{"compound": "YHgNS", "space_group": "R-3m, rhombohedral", "method": "PET-OMat-S+D3(BJ) (machine-learned potential)", "formation enthalpy [eV/atom]": -0.64}
{"compound": "CaMg3Bi3", "space_group": "R-3, rhombohedral", "method": "r²SCAN+rVV10", "CIELAB lightness": 60, "a* value": -4, "color parameter b*": -16, "C*": 16}
{"compound": "NbCo2B2", "space_group": "I4/mmm, tetragonal", "method": "DFT (r2SCAN)", "g(EF) [per eV per atom]": 0.54}
{"compound": "La2Pd2In", "space_group": "P4/mbm, tetragonal", "method": "DFT (r2SCAN)", "5d-projected local density of states at the Fermi level per eV per lanthanum atom": 0.72, "4f-projected local density of states at the Fermi level per eV per lanthanum atom": 0.10, "4d-projected local density of states at the Fermi level per eV per palladium atom": 0.12, "5s-projected local density of states at the Fermi level per eV per indium atom": 0.045, "5p-projected local density of states at the Fermi level per eV per indium atom": 0.71}
{"compound": "tetragonal Ruddlesden–Popper La4Ni3O10", "method": "DFT (r2SCAN)", "remark": "the magnetic order is undecided", "magnetic moment [μ_B/atom]": 0.05}
{"compound": "Nb5N6", "space_group": "P63/mcm, hexagonal", "method": "DFT (r2SCAN)", "mean atomic volume [Å^3/atom]": 11.1, "measured": "volume 11.02 Å³/atom (diffraction)"}
{"compound": "Zn3BeTe4", "space_group": "I-42m, tetragonal", "system": "(001) facet", "method": "r²SCAN+rVV10", "specific surface energy [J m⁻²]": 0.65}
{"compound": "KEr(SO4)2", "space_group": "P21/c", "system": "(021) surface, ending in K (out of KS) over O, O, K, O, S (out of KS) and S", "method": "DFT (r2SCAN)", "remark": "4f levels left out", "energy of occupied surface states above the valence band maximum [eV]": 0.96, "lowest empty surface level below the bottom of the conduction band [eV]": 0.47, "directionally averaged tensile surface stress [N/m]": 0.5}
{"compound": "wolframite-type MgWO4", "system": "Cd_W, substituted fraction x = 1/4", "method": "r²SCAN-L", "remark": "doubtful: it includes the strain energy of another functional's geometry", "substitution energy [eV]": 11.58}
{"compound": "C12H9ClMnN8", "space_group": "P-1, triclinic", "method": "DFT (r2SCAN)", "velocity of the slowest spin waves [km s⁻¹]": 0.42}
{"compound": "AgTeS2O8", "space_group": "C2/m, monoclinic", "method": "r²SCAN+rVV10", "size of the spin moment per tellurium atom with spin-orbit interaction included [Bohr magnetons]": 0.24}
{"compound": "CaIn2F8", "space_group": "C2/m, monoclinic", "method": "r²SCAN shifted to the HSE06 gap", "long-wavelength refractive index": 1.48, "electronic contribution to the dielectric constant": 2.20, "index of refraction at 589 nm": 1.49, "Δn (long-wavelength limit)": 0.034, "Δn at 589 nm": 0.035, "V-number": 73}